DFT results

cubic LaAlO3 (space group Pm-3m, cubic) by r2SCAN meta-GGA (remark: without LO-TO splitting) → highest zone-center phonon 664 cm-1
Ag5(BF4)2F4 (space group P-1, triclinic) by r2SCAN meta-GGA (remark: without LO-TO splitting) → highest zone-center phonon 1062 cm-1
Ca2CuB (space group R3m, rhombohedral) by DFT (PBEsol) (remark: without LO-TO splitting) → highest zone-center phonon 351 cm-1
ZrSe (space group P-6m2), on the lattice of ZrTe by HSE06 hybrid DFT (remark: without LO-TO splitting) → highest zone-center phonon 178 cm-1
ZrGeO4 (space group I41/a), at 10 GPa by rigid-ion Morse (force field) (remark: without LO-TO splitting) → highest zone-center phonon 944 cm-1 [experiment: ZrGeO4 (I41/a) at ambient pressure: highest zone-centre phonon 802 cm⁻¹ (powder, Raman spectroscopy)]
Fe5WSi4 (space group P4/mmm) by MACE-MPA-0 (machine-learned potential) (remark: without LO-TO splitting) → highest zone-center phonon 361 cm-1
BaAg2Sn3 (space group P6/mmm, hexagonal) by DFT (PBEsol) (remark: without LO-TO splitting) → highest zone-center phonon 161 cm-1
UCoGa5 (space group P4/mmm) by DFT (PBEsol) (remark: without LO-TO splitting) → highest zone-center phonon 265 cm-1
RbSnH (space group P21/m) by PBEsol+SOC (remark: without LO-TO splitting) → highest zone-center phonon 1485 cm-1
CoSi (space group Pnma, orthorhombic), (001) plane strained biaxially by +1.2% by r2SCAN meta-GGA (remark: without LO-TO splitting) → highest zone-center phonon 448 cm-1 [experiment: unstrained CoSi (B20 cubic, P213): highest zone-centre phonon 423.4 cm⁻¹ (single crystal, 40 K, inelastic neutron scattering)]
Mn5Hg (space group Cmmm, orthorhombic) by MACE-MPA-0 (machine-learned potential) (remark: without LO-TO splitting) → highest zone-center phonon 236 cm-1
HfPtPdCu (space group I-4m2, tetragonal), (001) plane strained biaxially by +2.4% by MACE-MPA-0 (machine-learned potential) (remark: without LO-TO splitting) → highest zone-center phonon 162 cm-1
Ra2ScO3F (space group I4mm, tetragonal) by r2SCAN meta-GGA (remark: without LO-TO splitting) → highest zone-center phonon 494 cm-1
YB3O6 (space group Ibam, orthorhombic) by r2SCAN meta-GGA (remark: has imaginary modes; without LO-TO splitting) → highest zone-center phonon 1419 cm-1
LaRhAs (space group I41md, tetragonal), (001) plane strained biaxially by -2.25% by r2SCAN meta-GGA (remark: without LO-TO splitting) → highest zone-center phonon 239 cm-1
EuPtAgGe2 (space group I-4m2, tetragonal) by HSE06 hybrid DFT (remark: not the ground state; without LO-TO splitting) → highest zone-center phonon 219 cm-1